Calculated properties

When TiO2 (P42/mnm) is measured, the volume is 10.40 Å³/atom (diffraction).
Task: estimate the Buckingham (force field) result for titania(B).
Answer: volume 11.9 Å³/atom

Q: What does r2SCAN+U give for hexagonal chromium(III) arsenite (P6_3mc, No. 186)?
A: The volume is 13.1 Å³/atom.

Task: estimate the DFT-LDA result for tetragonal HfTiN2 (P4/mmm, No. 123).
Answer: volume 10.2 Å³/atom

Q: What does DFT (r2SCAN) give for hexagonal AgCu2Sb (P-6m2, No. 187)?
A: The volume is 17.8 Å³/atom.

Q: What does DFT (r2SCAN) give for rhombohedral CsFeF6 (R-3, No. 148)?
A: The volume is 16.6 Å³/atom.

Q: What does r2SCAN+rVV10 give for monoclinic AgCuGa2Te2Se2 (C2, No. 5)?
A: The volume is 25.6 Å³/atom.

In the lab, CsBe2(BO3)F2 (R32) shows a volume of 13.58 Å³/atom (293 K, diffraction).
Q: What does r2SCAN+rVV10 give for rhombohedral CBBF (R32, No. 155)?
A: The volume is 13.3 Å³/atom.

In the lab, Ag (Fm-3m) shows a volume of 17.05 Å³/atom (293 K, diffraction).
Q: What does DFT (PBE) give for fcc elemental silver?
A: The volume is 17.8 Å³/atom.

Task: estimate the DFT (r2SCAN) result for tetragonal HfHg (P4/mmm, No. 123).
Answer: volume 20.7 Å³/atom

Task: estimate the r2SCAN+U result for trigonal K2Mn3V2O9 (P-3m1, No. 164).
Answer: volume 14.7 Å³/atom

Task: estimate the DFT (PBEsol) result for cubic AlB3N4 (P-43m, No. 215).
Answer: volume 7.0 Å³/atom

Task: estimate the r2SCAN+rVV10 result for LiYSe2 (P3m1).
Answer: volume 24.9 Å³/atom